DFT results

| Formula | Symmetry | experiment | Theory | Result |
|---|---|---|---|---|
| Ca<sub>2</sub>K<sub>2</sub>NF<sub>3</sub> | R-3m | - | HSE06 | calculated least direct gap 2.50 eV |
| tetragonal bismuth(III) oxybromide | P4/nmm | smallest direct gap 3.0 eV (293 K, optical absorption), density 8.082 g/cm³ (tetragonal, 288 K) | r²SCANh | calculated least direct gap 3.49 eV; density 7.75 g/cm³; energy above competing phases -64 meV/atom |
| LiSrN | P42/mmc | - | HSE06 | calculated least direct gap 1.76 eV |
| Ca6SiN2Se | Cmmm | - | HSE06 | calculated least direct gap 0.94 eV; density 2.87 g/cm³; energy above competing phases -8 meV/atom |
| TcSc<sub>2</sub>O<sub>5</sub> | C2/m | - | r2SCAN | calculated least direct gap 1.82 eV |
| W<sub>2</sub>LuLiO<sub>8</sub> | P2/c | - | r²SCANh | calculated least direct gap 5.05 eV; calculated band gap with spin-orbit coupling 4.90 eV; density 7.93 g/cm³; energy above competing phases -24 meV/atom |
| KRe3O2N4 | Amm2 | - | HSE06 | calculated least direct gap 1.11 eV |
| ReHfNaH<sub>6</sub> | F-43m | - | HSE06 | calculated least direct gap 3.50 eV |
| IrSeBr | F-43m | - | HSE06 | calculated least direct gap 1.95 eV |
| Ba<sub>2</sub>Rb<sub>2</sub>PI<sub>3</sub> | R-3m | - | HSE06 | calculated least direct gap 2.19 eV |
| Co3O4 | Fd-3m | - | HSE06 | calculated least direct gap 3.42 eV |
| monoclinic LuKRb<sub>2</sub>F<sub>6</sub> | - | - | HSE06 | calculated least direct gap 8.26 eV; density 4.15 g/cm³; energy above competing phases -13 meV/atom |
| BiAg<sub>2</sub>NaF<sub>6</sub> | Fm-3m | - | HSE06 | calculated least direct gap 3.61 eV |
| La<sub>2</sub>BaS<sub>6</sub> | Pmn2<sub>1</sub> | - | HSE06 | calculated least direct gap 2.10 eV |
| CrRb<sub>2</sub>O<sub>3</sub> | C2/c | - | r²SCAN+U | calculated least direct gap 1.82 eV |
| BaCoSi2O6 | Fdd2 | - | r²SCAN+U | calculated least direct gap 3.75 eV |
| KP<sub>2</sub>N<sub>3</sub>F<sub>2</sub> | P31m | - | HSE06 | calculated least direct gap 7.07 eV |
| rock-salt lutetium(III) nitride | - | smallest direct gap 1.6 eV (optical interband edge) | HSE06 | calculated least direct gap 1.54 eV |
| chalcopyrite silver gallium ditelluride | - | band gap 1.31 eV (chalcopyrite, 300 K, direct) | r²SCAN+rVV10 | calculated least direct gap 0.78 eV |
| Sr<sub>2</sub>SbBr | R-3m | - | HSE06 | calculated least direct gap 1.61 eV |
| Cd<sub>2</sub>Li<sub>3</sub>CsSe<sub>4</sub> | P3m1 | - | HSE06 | calculated least direct gap 1.97 eV |
| Li<sub>3</sub>GeS<sub>3</sub> | R-3 | - | r²SCAN+rVV10 | calculated least direct gap 2.07 eV |
| BaLiBr<sub>3</sub> | Pnma | - | HSEsol | calculated least direct gap 5.92 eV; density 4.52 g/cm³; energy above competing phases 5 meV/atom |
| NiLiRb<sub>2</sub>F<sub>6</sub> | C2/m | - | r²SCAN+U | calculated least direct gap 1.09 eV |
| CsAsSe<sub>2</sub> | Cm | - | HSE06 | calculated least direct gap 2.40 eV; density 3.30 g/cm³ |
| H<sub>2</sub>S (dihydrogen sulfide) | Fmm2 | H2S (phase not stated): density 1.217 g/cm³ (78 K) | HSE06 | calculated least direct gap 4.75 eV; density 0.89 g/cm³ |
| Li4NiFe3O8 | Cm | - | r2SCAN | calculated least direct gap 1.24 eV |
| NaK<sub>3</sub>F<sub>4</sub> | R-3m | - | HSE06 | calculated least direct gap 8.13 eV |
| MnBr<sub>2</sub> (manganous bromide) | R3m | MnBr2 (P-3m1): band gap 5.1 eV (film, 2 layers, 1.7 K, scanning tunnelling spectroscopy) | r²SCAN+U | calculated least direct gap 3.45 eV |
| MgBa<sub>2</sub>K<sub>3</sub>Sb<sub>3</sub> | Amm2 | - | HSE06 | calculated least direct gap 1.33 eV; density 3.83 g/cm³ |
| Hf<sub>4</sub>Cs<sub>2</sub>O<sub>9</sub> | C2/m | - | r²SCANh | calculated least direct gap 5.99 eV; calculated band gap with spin-orbit coupling 5.75 eV; density 8.26 g/cm³; energy above competing phases 49 meV/atom |
| ScCaNaBr<sub>6</sub> | Fdd2 | - | r²SCAN+rVV10 | calculated least direct gap 3.56 eV |